crystal; space group; system; measured; functional; remark; result
rhombohedral Na4CdP2 (sodium cadmium phosphide); R-3m, no. 166; -; -; r²SCAN+rVV10; -; "mean free path above which phonons carry half of the heat at room temperature (Boltzmann transport, r²SCAN) 17.6 nm; isotopically pure average lattice thermal conductivity at room temperature (r2SCAN, BTE) 2.51 W m⁻¹ K⁻¹; relative weight of four-phonon processes in the scattering of heat-conducting phonons at room temperature (r2SCAN Boltzmann transport) 10 %; r2SCAN Boltzmann-transport lattice thermal conductivity κl along the best-conducting direction at room temperature 2.59 W m⁻¹ K⁻¹"
La2C2Te; C2/m; element: C; -; r²SCAN, with a core hole; -; "mean C 1s core-level binding energy from core-hole calculations 282.50 eV; span of 1s XPS binding energies over all carbon sites 0.00 eV"
TmPtIn; P-62m; -; -; PBE; -; B0 104 GPa
monoclinic AgP8I; Pc, no. 7; -; -; r2SCAN; -; volume per atom 27 Å³/atom
hexagonal MoWC2 (molybdenum tungsten carbide); P-6m2, no. 187; constrained to the TaWC2 lattice; -; r2SCAN; -; D(E) averaged from about 0.2 eV below to about 0.2 eV above EF 0.172 states/eV per atom
D022 TaAl3; I4/mmm; -; volume = 15.75 Å³/atom (293 K, diffraction); r2SCAN; -; volume per atom 16 Å³/atom
La2BrCl5; Pm; -; -; HSE06; -; calculated bandgap 5.4 eV
orthorhombic LiAgSe (lithium silver selenide); Fddd, no. 70; -; -; r2SCAN; -; magnetization M 0.0 μB per atom
cubic ZnS; -; uniaxial strain ε = -0.5% along [111]; unstrained ZnS (sphalerite, F-43m): band gap = 3.6 eV (at Γ); PBE+D3(BJ); -; calculated minimum direct band gap 2.158 eV
ScInAlN3; P3m1; -; -; PBEsol; doubtful; reciprocal of the direction-averaged inverse hole effective mass 0.701 m_e
rhombohedral AlH3 (aluminum hydride); R-3c, no. 167; -; optical gap = 3.72 eV (powder, UV-vis diffuse reflectance absorption edge); mBJ; -; calculated bandgap 4.1 eV
orthorhombic KAgO (potassium silver oxide); Cmme, no. 67; -; -; HSE06; -; calculated minimum vertical gap between the valence and conduction bands 2.70 eV
CoTeSe; P2/m; -; -; r2SCAN; -; volume per atom 20 Å³/atom
rhombohedral Mg2SSe; R3m, no. 160; -; -; HSE06@PBE; -; calculated bandgap 3.7 eV
Fe2O3; C2/c; -; Fe2O3 (α): band gap = 2.2 eV (300 K, indirect); HSE06+D3; -; calculated bandgap 3.3 eV
monoclinic ZrGeTe3Se; C2/m, no. 12; -; -; r²SCAN+rVV10; -; "mass per unit volume 5.97 g cm⁻³; atomization energy per atom 4.06 eV/atom; total DOS at the Fermi energy 0.022 per eV per atom"
tetragonal OsSe2 (osmium selenide); P42/mnm, no. 136; -; -; PBEsol; without LO-TO splitting; highest Γ-point phonon frequency 312 cm⁻¹
MgCu2-type YNi2; -; -; volume = 15.04 Å³/atom (diffraction); r2SCAN; -; volume per atom 15 Å³/atom
tetragonal YCoNiB2 (yttrium cobalt nickel boride); I-4m2, no. 119; -; -; r2SCAN; -; volume per atom 12 Å³/atom
trigonal CdMgS2 (cadmium magnesium sulfide); P3m1, no. 156; -; -; PBEsol; -; "elastic constant C13 44.74 GPa; elastic constant C33 89.25 GPa; elastic constant C44 15.20 GPa; VRH Poisson's ratio 0.371; longitudinal sound speed in the polycrystalline material 4.838 km s⁻¹; polycrystalline transverse sound velocity 2.192 km s⁻¹"
tetragonal ScCoC (scandium cobalt carbide); P42/mmc, no. 131; -; -; r2SCAN; -; "mass per unit volume 4.93 g cm⁻³; energy relative to the most stable decomposition products 42 meV atom⁻¹; atomization energy per atom 5.84 eV/atom; total DOS at the Fermi energy 0.38 per eV per atom"
orthorhombic SnSi3O8; Immm, no. 71; -; -; LDA; -; CBM effective mass 0.38 m_e
hexagonal Tl2ThF6 (thallium thorium fluoride); P-62m, no. 189; -; -; HSE06; -; magnetization M 0.0 μB per atom
Tl2Ca2O5; Cmcm; -; -; r2SCAN; -; magnetization M 0.0 μB per atom
antifluorite Li2Te; Fm-3m; at 3 GPa; Li2Te (Fm-3m) at ambient pressure: volume = 22.93 Å³/atom (diffraction); PET-OMat-S (machine-learned potential); -; volume per atom 21 Å³/atom
cubic MoC; -; -; -; r2SCAN; -; magnetization M 0.0 μB per atom
zincblende InP; F-43m, no. 216; -; hole mass = 0.64 m_e; PBE; -; reciprocal of the direction-averaged inverse hole effective mass 0.095 m_e
orthorhombic Ac2Hf3O9 (actinium hafnium oxide); Imm2, no. 44; -; -; r2SCAN; -; "mass per unit volume 9.06 g cm⁻³; atomization energy per atom 7.44 eV/atom"
tetragonal Pd-Ga compound Pd3Ga; I4/mcm, no. 140; -; -; PBE; -; "mass per unit volume 10.64 g cm⁻³; energy relative to the most stable decomposition products 12 meV atom⁻¹; atomization energy per atom 3.92 eV/atom; total DOS at the Fermi energy 0.60 per eV per atom"
Sr3Sc2O5Cl2; I4/mmm; -; -; r²SCAN+rVV10; -; "mass per unit volume 4.25 g cm⁻³; energy relative to the most stable decomposition products -2 meV atom⁻¹; atomization energy per atom 6.03 eV/atom"
trigonal CaMg2P2 (calcium magnesium phosphide); P-3m1, no. 164; -; -; r2SCAN; -; "mass per unit volume 2.32 g cm⁻³; atomization energy per atom 3.60 eV/atom"
monoclinic CrAs2O7; C2, no. 5; -; -; r2SCAN; -; "mass per unit volume 4.38 g cm⁻³; energy relative to the most stable decomposition products 38 meV atom⁻¹; atomization energy per atom 4.38 eV/atom"